Compound	Space group	Functional	Average volume per atom [Å^3/atom]	experimental value
ordered Ge₀.₄Si₀.₆Se	Immm	r2SCAN+rVV10	24.1	-
α-yttrium	-	HSE06	33.8	volume 33.18 Å³/atom (diffraction)
Pb3SrO4	Cmmm	r2SCAN	17.6	-
TiPt2Al	P4/mmm	PET-OMat-S (machine-learned potential)	15.1	-